{"compound": "orthorhombic K2Ag(HF2)I2", "space_group": "C2221", "method": "r2SCAN+rVV10", "atomic volume [Å³ per atom]": 23.9}
{"compound": "monoclinic Cu2SnS3", "system": "at 6 GPa", "method": "DFT-PBEsol", "atomic volume [Å³ per atom]": 18.3, "expt.": "Cu2SnS3 (Cc) at ambient pressure: volume = 20.11 Å³/atom (diffraction)"}
{"compound": "Li3Ta12O31", "space_group": "Pm", "method": "DFT (r2SCAN)", "atomic volume [Å³ per atom]": 12.8}
{"compound": "CaGeTe2", "space_group": "R-3m", "system": "at 4 GPa", "method": "DFT (r2SCAN)", "atomic volume [Å³ per atom]": 27.7}
{"compound": "Zr4FeRh", "space_group": "I422", "method": "DFT (r2SCAN)", "atomic volume [Å³ per atom]": 19.5}
{"compound": "orthorhombic Cr2CoNi", "space_group": "Pmmm", "method": "DFT (r2SCAN)", "atomic volume [Å³ per atom]": 11.4}
{"compound": "1T-GeI2", "method": "rVV10", "atomic volume [Å³ per atom]": 36.4, "expt.": "GeI2 (P-6m2): volume = 32.94 Å³/atom (diffraction)"}
{"compound": "trigonal HfZrVS6", "space_group": "P312", "method": "r2SCAN+D3(BJ)", "atomic volume [Å³ per atom]": 20.7}
{"compound": "orthorhombic Al5PAs3Sb", "space_group": "Imm2", "method": "HSE12s+SOC", "atomic volume [Å³ per atom]": 23.5}
{"compound": "triclinic C4H5IN2O", "space_group": "P-1", "system": "(010) in-plane biaxial strain of -4.5%", "method": "r2SCAN+D3(BJ)", "atomic volume [Å³ per atom]": 11.1, "expt.": "unstrained C4H5IN2O (P-1): volume = 12.42 Å³/atom (296 K, diffraction)"}
{"compound": "ZrSe2S6", "space_group": "C2/m", "method": "rVV10", "atomic volume [Å³ per atom]": 22.8}
{"compound": "MoCl6", "space_group": "P-31m", "method": "PET-OMAD-S+D3(BJ) (machine-learned potential)", "atomic volume [Å³ per atom]": 22.5}
{"compound": "tetragonal Ca2Ni6P5", "space_group": "I4/mmm", "method": "DFT (r2SCAN)", "atomic volume [Å³ per atom]": 13.5}
{"compound": "tetragonal YTi2Al5", "space_group": "I4/mmm", "method": "DFT (r2SCAN)", "atomic volume [Å³ per atom]": 17.7}
{"compound": "h-HoMnO3", "method": "vdW-DF-cx", "atomic volume [Å³ per atom]": 12.1, "expt.": "volume = 12.43 Å³/atom (diffraction)"}
{"compound": "orthorhombic MoPAs", "space_group": "Cmc21", "method": "hybrid DFT (HSE06)", "atomic volume [Å³ per atom]": 15.5}
{"compound": "monoclinic Ba3SrGe2", "space_group": "P21/m", "method": "DFT (r2SCAN)", "atomic volume [Å³ per atom]": 37.7}
{"compound": "triclinic C16TeS2", "space_group": "P-1", "method": "r2SCAN+rVV10", "atomic volume [Å³ per atom]": 12.8}
{"compound": "monoclinic V2O5", "space_group": "C2/m", "method": "r2SCAN+rVV10", "atomic volume [Å³ per atom]": 12.5, "expt.": "V2O5 (Pmmn): volume = 12.91 Å³/atom (diffraction)"}
{"compound": "AcOBr", "space_group": "P4/nmm", "method": "DFT (r2SCAN)", "atomic volume [Å³ per atom]": 23.5, "expt.": "volume = 22.62 Å³/atom (diffraction)"}
{"compound": "orthorhombic Ga4PNSb2", "space_group": "Amm2", "method": "DFT (LDA)", "atomic volume [Å³ per atom]": 21.0}
{"compound": "monoclinic Sc2PdSi3", "space_group": "Cm", "method": "DFT (r2SCAN)", "atomic volume [Å³ per atom]": 16.2}
{"compound": "CdTe", "system": "-0.8% strain applied along the [110] axis", "method": "DFT (r2SCAN)", "atomic volume [Å³ per atom]": 35.2, "expt.": "unstrained CdTe (F-43m): volume = 34.01 Å³/atom (diffraction)"}
{"compound": "orthorhombic Sc2Se", "space_group": "Pnma", "method": "PET-OMat-S (machine-learned potential)", "atomic volume [Å³ per atom]": 20.6}